Calculated properties

With r²SCAN+SOC, we obtain for p-type conduction in grossite CA2 (remark: The holes are so heavy that they may hop rather than move in bands, which the calculation assumes) a Seebeck coefficient at 300 K (doping 1e+18 per cm³) of 754 μV/K, a Seebeck coefficient at 300 K (doping 1e+19 per cm³) of 556 μV/K, a Seebeck coefficient at 300 K (doping 1e+20 per cm³) of 359 μV/K and a Seebeck coefficient at 300 K (doping 1e+21 per cm³) of 171 μV/K.

With r2SCAN meta-GGA, we obtain for Co in dilute solid solution in alpha-tantalum hemicarbide in P-3m1, no. 164 (remark: it replaces Ta; with a chemical potential of -0.64 eV for the replaced atom) a heat of solution from its element of 2.21 eV.

With DFT (PBEsol), we obtain for a neutral Cu vacancy (next to 4 Al, 6 Cu and 2 Ti) in TiCu2Al in P2/m (36-atom cell, from the pure elements) a formation energy of 0.7 eV.

With revPBE+D3, we obtain for bytízite (Cu3SbSe3) (remark: it relaxed far from the starting structure) a formation energy of -0.1 eV per atom. Experimentally, it has a formation enthalpy of -164 kJ/mol (at 298 K, by electromotive force measurements).

With r²SCAN+rVV10, we obtain for BaP3 in C2/m a highest mode slope of 5.3 cm-1/GPa, a highest mode Gruneisen parameter of 0.56, a least Gruneisen parameter of modes from 50 cm-1 of 0.1 and a bulk modulus of 48 GPa.

Calculations on sodium silver platinum oxide (Na2AgPtO4) in P2/m, no. 10 with r2SCAN meta-GGA yield a Curie Weiss temperature of 9.4 K.

With r2SCAN meta-GGA, we obtain for indium vanadate in Pnc2, no. 30 (at a temperature of 300 K) a lattice thermal conductivity of 5.6 W/(m K), an isotopically pure lattice thermal conductivity of 5.6 W/(m K), a lattice thermal conductivity in 100 nm grains of 4.0 W/(m K), a lattice thermal diffusivity of 2.1 mm²/s, an isochoric heat capacity of 2.69 MJ/(m³ K) and a heat capacity weighted anharmonic linewidth percent of frequency of 2.0.

With vdW-DF-C09, we obtain for intermetallic MoGa in R-3m, no. 166 (remark: doubtful: it includes the strain energy of another functional's geometry) a formation energy of 0.1 eV per atom.

With r²SCAN+U, we obtain for sodium zirconium titanium fluoride (NaZr2TiF11) in C2/m, no. 12 a formation energy of -3.8 eV per atom.

Calculations on intermetallic LaScZn in P4/nmm, no. 129 with r2SCAN meta-GGA yield a quadrupole coupling size (Sc) of 6.82 MHz, a highest NQR line (Sc) of 1.46 MHz, a field gradient Vzz (Zn) of 3.51 ×10²¹ V/m², a field gradient's asymmetry (Zn) of 0.00, a quadrupole coupling size (Zn) of 10.4 MHz and a highest NQR line (Zn) of 3.11 MHz.

With r2SCAN meta-GGA, we obtain for lanthanum iron germanide (La2FeGe2) in C2/m, no. 12 a resistivity times mean free path along worst axis of 164 ×10⁻¹⁶ Ω m².

With r2SCAN meta-GGA, we obtain for In3Na4AsS8 in R-3m, no. 166 an electron density of states mass of 0.72 m_e, an effective density of conduction states at 300 K of 1.5e+19 per cm³, a distance to the next conduction band of 0.00 eV, a hole mass of 1.3 m_e, a hole density of states mass of 4.8 m_e and an effective density of valence states at 300 K of 2.7e+20 per cm³.

With r²SCAN+U, we obtain for Fe2NbV3(PO4)6 in P1 an elastic constant (C24) of -3.8 GPa, an elastic constant (C25) of -3.5 GPa, an elastic constant (C26) of -18.8 GPa, an elastic constant (C34) of -8.4 GPa, an elastic constant (C35) of -13.8 GPa and an elastic constant (C36) of -6.9 GPa.

Calculations on intermetallic Sc5Mg4Zn in P4/mmm, no. 123 with r2SCAN meta-GGA yield a states at the Fermi level of 0.90 per eV per atom.

Calculations on beryllium mercury zinc sulfide (Be3Hg2ZnS6) in P3m1, no. 156 with DFT (PBEsol) yield a volume of 18 Å³ per atom.

With r2SCAN meta-GGA, we obtain for strontium molybdenum nitride (Sr3MoN4) in Pmn21, no. 31 a field gradient Vzz (Mo) of 8.54 ×10²¹ V/m², a field gradient's asymmetry (Mo) of 0.35, a quadrupole coupling size (Mo) of 4.54 MHz and a highest NQR line (Mo) of 1.33 MHz.

Calculations on intermetallic Sc2RuNi in Fm-3m, no. 225 with PET-OMat-S (machine-learned potential) (remark: without LO-TO splitting) yield a highest zone-center phonon of 260 cm⁻¹.

With r2SCAN meta-GGA, we obtain for intermetallic MnZn2 in P6/mmm, no. 191 an absorption of a small sphere in water (400 to 700 nm) of 13 μm²/μm³ and an absorption of a small sphere in water (700 to 1350 nm) of 4.9 μm²/μm³.

Calculations on potassium palladium selenide (K2PdSe10) in Pbam, no. 55 with DFT (PBE) yield a computed band gap of 0.9 eV.

With r²SCAN+rVV10 with HSE06 band edges, we obtain for P4/nmm BiOBr(001) on Fm-3m MgSe(100) a valence offset (film less substrate) of -2.79 eV and a conduction offset (film less substrate) of -2.53 eV.

With HSE06 hybrid DFT, we obtain for the (Al_{Zn} + V_{S}) complex in zinc blende ZnS in F-43m, no. 216 a metastable transition level above valence band (0/-1) of 2.45 eV and a metastable transition level below conduction band (0/-1) of 0.93 eV.

With r²SCAN+SOC, we obtain for Cs2SbBr5 in I4mm, no. 107 a valence spin splitting of 0.00 meV, a conduction spin splitting of 7 meV and a conduction spin splitting coefficient α of 0.15 eV Å.

With r2SCAN meta-GGA, we obtain for Tl6PoO12 in R-3, no. 148 a mean Bader basin volume (Tl) of 15.9 Å³, a mean Bader basin volume (Po) of 12.0 Å³ and a mean Bader basin volume (O) of 13.2 Å³.

Calculations on C14 Be2Re with r2SCAN meta-GGA yield a permittivity at 633 nm (ε1) of -4.4 and a permittivity at 633 nm (ε2) of 26.

Calculations on negative charge carriers (e⁻) in erbium silver silicide (ErAgSi) in P-62m, no. 189 with HSE06 hybrid DFT yield a Seebeck coefficient at 600 K (doping 1e+18 per cm³) of -19 μV/K, a Seebeck coefficient at 600 K (doping 1e+19 per cm³) of -20 μV/K, a Seebeck coefficient at 600 K (doping 1e+20 per cm³) of -24 μV/K and a Seebeck coefficient at 600 K (doping 1e+21 per cm³) of -29 μV/K.

Calculations on calcium zinc bismuth nitride (Ca2ZnBiN) in P4/mmm, no. 123 with r2SCAN meta-GGA yield a states at the Fermi level per eV per atom of its element (Ca 3d) of 0.067, a states at the Fermi level per eV per atom of its element (Zn 3d) of 0.003, a states at the Fermi level per eV per atom of its element (Bi 6s) of 0.003, a states at the Fermi level per eV per atom of its element (Bi 6p) of 0.25 and a states at the Fermi level per eV per atom of its element (N 2p) of 0.021.

Calculations on the BP(111)B/cubic GaN(111)A heterojunction, fit 3 with HSE06 hybrid DFT (remark: not checked against measurements) yield a valence offset (film less substrate) of 1.86 eV and a conduction offset (film less substrate) of 0.79 eV.

Calculations on scandium titanium nitride (Sc2Ti2N3) in R-3m, no. 166 with r2SCAN meta-GGA yield a formation energy of -1.8 eV per atom.

Calculations on Nb5W4Mn in P4/mmm with r2SCAN meta-GGA yield a magnetic moment of 0.1 μB per atom.

Calculations on sodium iron aluminum oxide (Na2FeAlO4) in P2/m, no. 10 with r²SCAN+U yield a magnetic moment of 0.0 μB per atom.

With HSE06 hybrid DFT, we obtain for a (021) slab of magnesium palladium fluoride (Mg2PdF8) in C2/m, no. 12 (outermost layer F, subsurface MgF2, from the bulk band edges) a surface ionization energy of 11.3 eV.

With DFT (PBEsol), we obtain for intermetallic PdNiAgSn in I-4m2, no. 119 a lowest optical phonon at the zone centre (negative if imaginary) of 125.3 cm⁻¹.